Simulation summary

At the r²SCAN+rVV10 level, O'-form P$_2$O$_5$ shows a volume per atom of 11.3 Å³/atom. Experiment gives it a volume of 11.69 Å³/atom (diffraction).
According to r2SCAN, monoclinic PdZrGe in P2$_1$/m has a distance between the nearest palladium and germanium atoms of 2.52 angstrom and a distance between the nearest zirconium and germanium atoms of 2.78 angstrom.
At the r2SCAN level, orthorhombic Al$_2$MoO$_{10}$Te$_2$ in Pnma shows an avg. Bader vol. (Al) of 3.2 Å^3, an avg. Bader vol. (Mo) of 9.3 Å^3, an avg. Bader vol. (Te) of 18.2 Å^3 and an avg. Bader vol. (O) of 14.0 Å^3.
According to r²SCAN with HSE06 band edges, an interstitial H atom (H$_\text{i}$) in monoclinic MoDyO$_4$Cl in C2/m (in the growth that favours it most) has an E$_f$(q = +1, E$_F$ = E$_{VBM}$) of -1.22 eV, an E$_f$(q = 0, E$_F$ = E$_{VBM}$) of 1.48 eV and an E$_f$(q = -1, E$_F$ = E$_{VBM}$) of 4.95 eV.
According to HSE06, monoclinic ScK$_3$Cl$_6$ in P2$_1$/c has a calculated smallest direct gap of 5.60 eV and a calculated E$_g$ (with SOC) of 5.59 eV.
According to r²SCAN with HSE06 band edges, a BaNb electrode on a-Al$_2$O$_3$ (remark: a learned potential made the glass; doubtful) has a hole injection barrier of 5.165 eV.
At the r2SCAN level, monoclinic Zn$_4$Ag$_3$Mg$_2$ in C2/m (remark: metallic, and in good metals electrons carry most of the heat) shows a B/G ratio of 3.77, a speed of longitudinal sound waves of 3.91 km/s, a transverse elastic wave velocity v$_t$ of 1.73 km/s, an average sound velocity of 1.95 km/s, a Debye temperature of 230 K and a glass limit of κ$_{lat}$ of 0.64 W/(m K).
At the r2SCAN level, orthorhombic ordered Ga$_{0.2}$Al$_{0.8}$P in Imm2 (at 600 K) shows a wavenumber below which vibrational modes carry 50% of the heat current of 74 cm-1 and a wavenumber below which vibrational modes carry 90% of the heat current of 187 cm-1.
According to r2SCAN, tetragonal Al$_2$Pt$_2$Pd in P4/mbm has a zz component of the Pd electric-field-gradient tensor in its principal axis system of 2.51 ×10²¹ V/m², an EFG asymmetry parameter η at the Pd site of 0.00, an abs(C$_Q$) for Pd of 40.1 MHz, a highest Pd NQR frequency of 12.0 MHz, a zz component of the Al electric-field-gradient tensor in its principal axis system of -2.45 ×10²¹ V/m² and an EFG asymmetry parameter η at the Al site of 0.70.
According to r²SCAN+rVV10, monoclinic ScBa$_3$Sb$_3$ in P2$_1$/c has a B/G ratio of 2.07, a speed of longitudinal sound waves of 3.24 km/s, a transverse elastic wave velocity v$_t$ of 1.75 km/s, an average sound velocity of 1.96 km/s, a Debye temperature of 170 K and a glass limit of κ$_{lat}$ of 0.32 W/(m K).
According to r²SCAN+rVV10 shifted to the HSE06 gap, rhombohedral PbTl$_3$Na$_3$Cl$_8$ in R$\bar{3}$m has a long-wavelength index of refraction of 1.89, an ion-clamped dielectric constant of 3.56, a RI at 589 nm of 1.94, a long-wavelength refractive-index anisotropy of 0.033, a birefringence (λ = 589 nm) of 0.036 and an Abbe coefficient of 24.
At the AM05 level, a (11$\bar{2}$0)-oriented surface of rhombohedral ordered Cd$_{0.8}$Zn$_{0.2}$Se$_{0.4}$Te$_{0.6}$ in R3m (4.4 Å film) (remark: doubtful: it includes the strain energy of another functional's geometry) shows a surface energy of 0.21 J/m^2.